DFT results

| Crystal | Symmetry | System | experiment | Functional | Remark | Result |
|---|---|---|---|---|---|---|
| TiSb2 | I4/mcm | - | - | GGA-PBE | - | calculated E_gap 0.0 eV |
| Au7P10I | P-31m | - | - | r²SCAN | - | modulus of rigidity 41 GPa; E 107 GPa |
| IrOsO4 | I4_1md | - | - | GGA-PBEsol | - | density ρ 11.74 g/cm3; electronic density of states at the Fermi level N(E_F) 0.44 per eV per atom |
| Ga3AsO6 | P-3 | - | - | r²SCAN+D4 | - | frequency of the lowest Γ-point optical mode 18 cm^-1; max. Gamma-point phonon frequency (incl. LO/TO splitting) 782 cm^-1; smallest principal static dielectric constant 7.57 |
| rutile SnO2 | - | ε_biax = -3% in the (001) plane | unstrained SnO2 (P42/mnm): electron mobility 240 cm²/(V s) (approximate) | PBEsol on HSE06 bands+SOC | - | μ_n (directional avg., T = 300 K) 290.3 cm² V⁻¹ s⁻¹; mean mobility of electrons parallel to the strained plane at T = 300 K 245.6 cm² V⁻¹ s⁻¹; out-of-plane component of the electron mobility μ_n under in-plane strain (300 K) 379.6 cm² V⁻¹ s⁻¹ |
| Li2ZrN2 | P-3m1 | - | - | r²SCAN | - | high-frequency dielectric constant ε_∞ (r2SCAN) 6.81 |
| BaPdGe | P2_13 | - | - | GGA-PBE | - | density ρ 6.53 g/cm3; decomposition energy (negative if stable) -92 meV atom⁻¹; cohesive energy 3.87 eV/atom; electronic density of states at the Fermi level N(E_F) 0.24 per eV per atom |
| Cr2AlC MAX phase | - | - | density 5.17 g/cm³ (polycrystal, dense hot-pressed sample) | r²SCAN | - | density ρ 5.27 g/cm3; decomposition energy (negative if stable) -14 meV atom⁻¹; cohesive energy 4.68 eV/atom; electronic density of states at the Fermi level N(E_F) 0.44 per eV per atom |
| Ca3SbP | Pm-3m | - | - | r²SCAN+rVV10 with independent particles and HSE06's gap, where absorption reaches 1 per μm | - | photon energy at which the absorption coefficient reaches 1 μm⁻¹ 1.28 eV |
| KLiMg3O4 | Cm | - | - | HSE | - | calculated min. direct gap 5.09 eV |
| CsVN2 | Fd-3m | - | - | GGA-PBE | - | density ρ 4.79 g/cm3; decomposition energy (negative if stable) -133 meV atom⁻¹; cohesive energy 4.92 eV/atom |
| CsBiF4 | P21/c | - | - | rev-vdW-DF2 | - | density ρ 6.38 g/cm3; decomposition energy (negative if stable) 2 meV atom⁻¹ |
| InAl2NAs2 | I-4m2 | ε_biax = -1% in the (001) plane | - | GGA-PBEsol | - | minimum optical phonon frequency ω_min at the Γ point (imaginary modes negative) 52.15 cm^-1 |
| ordered Ta0.5Nb0.5N | P-3m1 | - | - | GGA-PBEsol | - | bulk elastic modulus 353 GPa |
| HfTaVC2 | R3m | - | - | r²SCAN | - | c-axis resistivity–mean free path product 22.47 10⁻¹⁶ Ω m² |
| Sr2NiFeO6 | Fm-3m | - | - | r²SCAN | - | ΔE_f -2.0 eV/atom |
| Cu2MgS2 | P-3m1 | - | - | DD-r²SCANH with spin-orbit coupling | - | calculated E_gap 2.3 eV |
| SnGe2 | P-6m2 | ε_biax = +2% in the (0001) plane | - | PET-MAD-S 1.6+D3(BJ) (machine-learned potential) | - | energy difference ΔE with respect to the unstrained lattice 7.639 meV atom⁻¹; average of the two in-plane principal stresses (tension taken as positive) 2.237 GPa |
| (100) ordered GaP0.8As0.2 surface | Imm2 | 3.9 Å thick film | bulk GaP0.8As0.2 (alloy, F-43m): band gap 2.2 eV (300 K) | PW91 | - | calculated E_gap 1.9 eV |
| L12 LaSn3 | - | - | Debye temperature 205 K (calorimetric, experimental value quoted from Bucher et al.) | PET-OMAD-S (machine-learned potential) | - | longitudinal wave speed c_L in a polycrystal 3.228 km s⁻¹; shear sound speed (polycrystalline) 1.462 km s⁻¹; elastic-constant Debye temperature T_D 164.4 K |
| BiIn2SbTe6 | Cm | sheet, 2-layer-thick film | - | PET-OMat-S+D3(BJ) (machine-learned potential) | - | cleaving energy 0.4 J m⁻² |
| NbZr2CN2 | P3m1 | - | - | GGA-PBE | - | average volume per atom 12 A^3/atom |
| ν-DyBO3 | P-1 | - | density 7.113 g/cm³ (χ-DyBO3 (triclinic), polymorph made under high pressure) | r²SCAN | - | density ρ 6.67 g/cm3; decomposition energy (negative if stable) 23 meV atom⁻¹ |
| Mo3B2 | P4/mbm | neutral hydrogen interstitial defect, 30 atoms per supercell | - | optB86b-vdW | - | near-Fermi-level density of states (DOS, window half-width ≈ 0.4 eV) 0.522 states/eV per atom |
| B3 ZnO | - | gallium substituting for zinc, 1 out of 16 | - | GGA-PBEsol | doubtful | substitution energy E_sub -0.6 eV |
| CuFe(CO3)2 | R-3 | - | - | r²SCAN | - | net magnetization 0.5 μ_B/atom |
| UBC | Cmcm | - | - | r²SCAN | - | average volume per atom 12 A^3/atom |
| ScLiS2 | P3m1 | - | - | SCAN | - | calculated E_gap 2.3 eV |
| MoRuNiAl | P4mm | in the TaRuNiAl lattice | - | GGA-PBEsol | - | ρλ figure of merit for basal-plane transport 6.564 10⁻¹⁶ Ω m²; c-axis resistivity–mean free path product 10.25 10⁻¹⁶ Ω m² |
| VCrSi4 | P4/mmm | - | - | r²SCAN | - | density ρ 4.94 g/cm3; decomposition energy (negative if stable) 42 meV atom⁻¹; cohesive energy 4.80 eV/atom; electronic density of states at the Fermi level N(E_F) 0.32 per eV per atom |
| Zr2RuCd | P4/mmm | - | - | r²SCAN | - | density ρ 8.43 g/cm3; cohesive energy 5.06 eV/atom; electronic density of states at the Fermi level N(E_F) 0.61 per eV per atom |
| AcAu2 | P6/mmm | - | - | GGA-PBE | - | calculated E_gap 0.0 eV |